[GGA-PBEsol] 1T-NiTe2 [P-3m1]: atomic volume = 21.8 Å^3/atom [observed: volume = 22.94 Å³/atom (diffraction)]
[r2SCAN+rVV10] Bi2Sn3I6 [P-3m1]: atomic volume = 40.0 Å^3/atom